Computed values

B2 PdIn, uniaxial [111] strain of +0.75%
functional: LAK
calculated electronic band gap: 0.0 eV
expt.: unstrained PdIn (B2, Pm-3m): band gap = 0 eV (a metal, no gap)

ordered Mn2Ge0.5Si0.5 (P4mm)
functional: r²SCAN
energy of the lowest non-ferromagnetic order relative to the ferromagnetic state: -26 meV per magnetic atom

BeAl2C2 (R3m)
functional: r²SCAN
net spin moment: 0.0 μ_B/atom

PbFe(BO3)2 (R-3)
functional: r2SCAN+U
unsigned quadrupole coupling constant (QCC) of B: 2.66 MHz
position of the highest-frequency peak in the boron NQR spectrum: 1.33 MHz
principal component of the electric field gradient at the oxygen site: -7.44 ×10²¹ V/m²
quadrupole asymmetry parameter for oxygen: 0.13
unsigned quadrupole coupling constant (QCC) of O: 4.61 MHz
position of the highest-frequency peak in the oxygen NQR spectrum: 1.38 MHz

LaNiNb2O7Cl (P4/mmm)
functional: AM05
net spin moment: 0.1 μ_B/atom

Y2NiGaGe5 (Amm2)
functional: r²SCAN
orbital-resolved DOS at EF for Y 4d (eV⁻¹ per Y atom): 0.52
orbital-resolved DOS at EF for Ni 3d (eV⁻¹ per Ni atom): 0.40
orbital-resolved DOS at EF for Ga 4s (eV⁻¹ per Ga atom): 0.028
orbital-resolved DOS at EF for Ga 4p (eV⁻¹ per Ga atom): 0.22
orbital-resolved DOS at EF for Ge 4s (eV⁻¹ per Ge atom): 0.016
orbital-resolved DOS at EF for Ge 4p (eV⁻¹ per Ge atom): 0.28

Y2RuInC (P4/mmm)
functional: r²SCAN
Drude plasma frequency: 4.21 eV
square root of the mean-square Fermi velocity: 5.05 ×10⁵ m/s
ρ·λ: 15.1 ×10⁻¹⁶ Ω m²
plasma frequency along the direction where it is lowest: 3.91 eV
largest intraband plasma frequency: 4.77 eV
electrical resistivity times electron mean free path (ρ·λ) for transport along the best axis: 12.2 ×10⁻¹⁶ Ω m²

KCaSbCl6 (P312)
functional: HSE06+BSE
electron–hole binding energy of the lowest direct excitonic state: 1.132 eV
lowest bright exciton energy: 3.329 eV
refractive index at 589 nm including excitonic effects: 2.035

ordered Ge0.25Sn0.75O (Amm2)
functional: r2SCAN+rVV10
lowest ω_opt(Γ) (< 0 if imaginary): -74.35 cm^-1

LaPtSb (F-43m)
functional: QSGW
calculated electronic band gap: 0.7 eV

Li2C5O5·2H2O (C2/c)
functional: r2SCAN+rVV10
mean atoms-in-molecules (AIM) basin volume for Li: 3.1 Å3
mean atoms-in-molecules (AIM) basin volume for H: 1.8 Å3
mean atoms-in-molecules (AIM) basin volume for C: 6.8 Å3
mean atoms-in-molecules (AIM) basin volume for O: 17.9 Å3

MgInRhO4 (P4122)
functional: r²SCAN
mean Mg on-site force constant: 176 N/m
mean In on-site force constant: 276 N/m
mean Rh on-site force constant: 514 N/m
mean O on-site force constant: 226 N/m

sodium phosphite (Na2HPO3) (P21/c), valence-band holes
functional: HSE06 + spin-orbit coupling
remark: The holes are so heavy that they may hop rather than move in bands, which the calculation assumes
largest ratio of power factor to scattering time at 300 K: 4.7 ×10¹⁰ W/(m K² s)
largest ratio of power factor to scattering time at 600 K: 6.1 ×10¹⁰ W/(m K² s)
largest ratio of power factor to scattering time at 900 K: 6.4 ×10¹⁰ W/(m K² s)

Ba2PdTeO6 (C2/m)
functional: HSE
calculated minimum direct band gap: 2.59 eV

HfAlC2 (P4/mmm)
functional: HSE12s
electronic DOS in a window of about ±0.4 eV centered on the Fermi energy: 0.463 states/eV per atom

ScPtAl4Ge2 (R-3m)
functional: r²SCAN
reflectance at 450 nm: 53 %
reflectance at 550 nm: 56 %
reflectance at 633 nm: 53 %
reflectance at 650 nm: 52 %

Li2Mg2Si4O11 (P-1), T = 300 K
functional: r²SCAN
50% quantile of the κL-weighted phonon frequency distribution: 55 cm^-1
90% quantile of the κL-weighted phonon frequency distribution: 318 cm^-1

Bi2GaSe4Cl (C2/m)
functional: r2SCAN+rVV10
electron effective mass for density of states calculations: 0.44 mₑ
effective DOS Nc (T = 300 K): 7.3e+18 cm^-3
gap to the next-higher conduction band: 1.19 eV
effective mass (holes): 0.54 mₑ
hole DOS effective mass: 1.9 mₑ
valence band effective density of states Nv at 300 K: 6.7e+19 cm^-3

MgAlNS (P4/mmm)
functional: PET-OMat-S+D3(BJ) (machine-learned potential)
lowest ω_opt(Γ) (< 0 if imaginary): -287.0 cm^-1

AgPdF6 (P-1)
functional: r²SCAN
bulk modulus: 36 GPa

CsTl2U3S8 (Cm)
functional: r2SCAN+rVV10
total spin moment M_spin with spin–orbit coupling (SOC): 4.69 μB per formula unit

MgAgCl3 (R-3)
functional: HSE
calculated lowest direct band-gap energy E_dir: 4.561 eV

Ti2MnB2 (P4/mbm)
functional: r²SCAN
g(EF): 0.26 per eV per atom

NiTiTeO6 (P-31c), T = 300 K
functional: r2SCAN+U
κL along a in a single 100 nm grain: 5.3 W/(m K)
κL along b in a single 100 nm grain: 5.3 W/(m K)
intragrain lattice thermal conductivity along c for a grain size of 100 nm: 4.4 W/(m K)

K2NiF4-type distrontium ruthenate
functional: revTPSS
volume: 14 Å^3/atom
expt.: volume = 13.75 Å³/atom (diffraction)

Ba3Ga2Si2 (Immm)
functional: r²SCAN
principal component of the electric field gradient at the gallium site: 2.78 ×10²¹ V/m²
quadrupole asymmetry parameter for gallium: 0.70
unsigned quadrupole coupling constant (QCC) of Ga: 11.5 MHz
position of the highest-frequency peak in the gallium NQR spectrum: 6.19 MHz
principal component of the electric field gradient at the silicon site: 1.88 ×10²¹ V/m²
quadrupole asymmetry parameter for silicon: 0.75

Y2Ni2Hg (Immm)
functional: r²SCAN
bulk modulus: 95 GPa

Na2NiO2 (Immm)
functional: r2SCAN+U
ρ: 3.73 g/cc
formation energy ΔEcp relative to the most competing phases: 11 meV per atom

cubic SrF2(111) with a hexagonal SrIn2P2(0001) overlayer
functional: r2SCAN+rVV10
W_sep: 0.406 J m-2
d_min (film–substrate): 3.31 Å
interface dipole: 0.327 eV

Sr2Si5N8 (Pmn21)
functional: PBE+D3
volume: 12 Å^3/atom

Mg2Zr5O12 (P-1)
functional: r2SCAN + spin-orbit coupling
SOC-corrected r2SCAN band gap: 4.57 eV

orthorhombic Bi2Se3 (Pnma), Ge on Bi's site
functional: r2SCAN+rVV10, against HSE06's band edges
donor level below the CBM: 0.91 eV
acceptor CTL w.r.t. VBM: 0.62 eV
depth of the deepest CTL from the closest band edge: 0.62 eV
defect emission peak energy: 1.09 eV
classical barrier for nonradiative carrier capture: 1.41 eV